We ran r2SCAN meta-GGA on Mg substituting for Ag in Ag2CdSiS4 (Pmn21) (1 in 8) and found that its substitution energy is -0.85 eV. We ran r2SCAN meta-GGA on IrNiHf (P63/mmc, no. 194) and found that its magnitude of C_Q(Ni) is 15.2 MHz and its highest nuclear quadrupole resonance frequency of nickel is 7.60 MHz. We ran SevenNet-0 (machine-learned potential) on Ta2CaSb2O11 (Cm, no. 8) and found that its enthalpy of formation is -2.20 eV atom⁻¹. We ran HSE06 hybrid DFT on VTaSr4N2O6 (Amm2, no. 38) and found that its strong-absorption edge at α = 10 × 10⁴ cm⁻¹ is 3.676 eV, its spectral reflectance at 589 nm is 16.34 %, its n(589 nm) is 2.357, its k (589 nm) is 0.000, its n(193 nm) is 2.229 and its k (193 nm) is 0.655. When Sc4As3S (Cmmm, no. 65) (+2% (001) biaxial strain, out-of-plane dimension fixed) is calculated with HSE06 hybrid DFT, the frequency of the lowest Γ-point optical mode (negative values denote imaginary frequencies) is 109.9 cm⁻¹. We ran r2SCAN meta-GGA on Zr2C (C2/m, no. 12) and found that its mass density is 6.206 g/cm³, its mean nearest-neighbour distance is 2.299 Å and its mean Zr–neighbor distance (3 nearest neighbors) is 2.299 Å. We ran r2SCAN+rVV10 on VLiCs2S4 (Fddd, no. 70) (evaluated at temperature T = 300 K) and found that its κ_L along a is 0.87 W/(m K), its κ_lat (b axis) is 0.40 W/(m K) and its κ_L,c is 0.43 W/(m K). We ran r2SCAN with HSE06 band edges on the V(Mg) defect in MgBaAsF (P4/nmm, no. 129) (Δμ at the growth limit of lowest defect ΔH_f) (remark: further charges may be stable) and found that its formation energy ΔE_f with the Fermi level at the center of the bandgap is 1.19 eV. When the V(O)^{0} defect in Fe3YBa2O8 (P4/mmm, no. 123) (2h site at (0.5, 0.5, 0.32), O-rich conditions) is calculated with r2SCAN+U, the change in total magnetization is 0.0 μB. We ran r2SCAN meta-GGA on NbTlNa2O4 (I-42m, no. 121) (-3% (001) biaxial strain, out-of-plane dimension fixed) and found that its frequency of the lowest Γ-point optical mode (negative values denote imaginary frequencies) is 35.96 cm⁻¹, its orientationally averaged electronic relative permittivity ε_r,∞ is 3.769, its mean long-wavelength refractive index is 1.942 and its refractive index difference n_e − n_o is -0.044. When TlVSe2O8 (C2/m, no. 12) is calculated with r2SCAN meta-GGA, the electron effective mass along the b axis is 1.6 mₑ and the electron effective mass in a direction tilted 2 degrees from the c axis is 16 mₑ. We ran r2SCAN meta-GGA on Rh5Nb4Mg (P4/mmm, no. 123) and found that its calculated bandgap energy is 0.00 eV. We ran r2SCAN meta-GGA on AgPdO5P (P-1, no. 2) and found that its average phonon frequency is 410 cm⁻¹, its Debye temperature from the first moment of the phonon density of states is 787 K, its largest phonon DOS gap is 193 cm⁻¹, its zero-point energy is 76.3 meV per atom and its specific heat at constant volume at 298 K is 0.438 J/g·K. We ran r2SCAN meta-GGA on Zr5N6 (C2/m, no. 12) and found that its plasma frequency ω_p is 4.40 eV, its root mean square (RMS) electron velocity on the Fermi surface is 6.16 ×10⁵ m/s, its ρ·λ is 16.2 ×10⁻¹⁶ Ω m², its ω_p,min is 4.08 eV, its maximum plasma energy ħω_p is 4.73 eV and its product of bulk resistivity and mean free path (ρ_0λ) along the optimal axis is 14.2 ×10⁻¹⁶ Ω m². When Sc9S2 (Cmc21) is calculated with r2SCAN meta-GGA, the mean Bader atomic volume of scandium is 19.8 Å3 and the mean Bader atomic volume of sulfur is 25.9 Å3. When Bi2Te3 (R-3c) is calculated with r2SCAN+rVV10, the bulk modulus divided by modulus of rigidity is 4.27, the compressional wave velocity is 2.79 km/s, the S-wave velocity V_S is 1.18 km/s, the mean sound velocity v_m is 1.33 km/s, the Debye temperature is 118 K and the minimum lattice contribution to the thermal conductivity is 0.25 W/(m K). As measured, Bi2Te3 (R-3m) has a longitudinal speed of sound of 2.8 km/s (polycrystal, 300 K, resonant ultrasound), a transverse speed of sound of 1.55 km/s (polycrystal, 300 K, resonant ultrasound), a mean speed of sound of 1.778 km/s (continuous-wave resonance) and a Debye temperature of 164 K (from elastic constants, continuous-wave resonance).